r2SCAN run on HfIrMnRh in P-42m finished: net spin moment = 1.26 μ_B/atom
RS-DDH run on Br4NbOTl in C2, pressurized to 2 GPa finished: calculated VBM–CBM gap = 1.81 eV
HSE06 run on F6RaTc in R-3m finished: calculated smallest valence-to-conduction band separation at the same k-point = 4.33 eV
r2SCAN+rVV10 run on C16H6O10Ti2 in I4122, at 300 K finished: wavenumber below which vibrational modes carry 50% of the heat current = 60 cm-1
r2SCAN run on CaHfIr2Ta in I-4m2 finished: EFG tensor eigenvalue Vzz for Ca = 1.70 ×10²¹ V/m², Ca-site field-gradient asymmetry parameter = 0.00, magnitude of the Ca quadrupole coupling constant = 1.68 MHz, highest nuclear quadrupole resonance frequency of calcium = 0.360 MHz, Hf-site field-gradient asymmetry parameter = 0.00
PBEsol run on In2NSb in P3m1 finished: calculated VBM–CBM gap = 0.00 eV
PBEsol on HSE06 bands+SOC run on alpha-quartz O2Si, mobile holes (h⁺) (remark: At their thermal speed the carriers would travel less than 0.5 nm between collisions, so transport in bands, which the calculation assumes, doesn't hold) finished: m*_cond ∥ a at T = 300 K = 9.1 m_0, transport effective mass in the c direction at 300 K = 2.3 m_0
r2SCAN+rVV10 run on a-ZrO2-La2O3-HfO2 (32.9 mol% HfO2 and 22 mol% La2O3, balance ZrO2) (remark: a learned potential made the glass) finished: density ρ = 6.82 g/cm3
r2SCAN run on A15 Nb3Pb in Pm-3n finished: cohesive energy per atom = 5.48 eV per atom
r2SCAN run on Hf4CNS2 in P-3m1 finished: Fermi-level density of states = 0.33 per eV per atom
r2SCAN run on Ge2La6MgS14 in P3 finished: elastic tensor component C15 = 1.5 GPa
HISS run on CrIr3Mn3V in P-6m2, -1% uniaxial strain parallel to [11-20] (remark: doubtful: the cells may differ in a second way, such as a distortion that only some of them made, so their differences needn't come from the stated change) finished: atomic volume = 12.4 Å^3/atom
PET-OMAD-S (machine-learned potential) run on CLaSi2Ti2 in P4/mmm (remark: without LO-TO splitting) finished: highest Γ-point phonon frequency = 557 cm-1
r2SCAN run on Ba2N2Si in Cmce finished: √⟨u²⟩ per Cartesian component for Ba at 298 K = 0.106 Å, √⟨u²⟩ per Cartesian component for Si at 298 K = 0.105 Å, √⟨u²⟩ per Cartesian component for N at 298 K = 0.119 Å
r2SCAN+rVV10 run on SbTeSe3 in P-1 finished: calculated smallest valence-to-conduction band separation at the same k-point = 0.58 eV, calculated Eg^SOC = 0.13 eV
LDA run on KNaSe in F-43m finished: atomic volume = 29.9 Å^3/atom; vs experiment: KNaSe (Pnma): volume 28.00 Å³/atom (diffraction)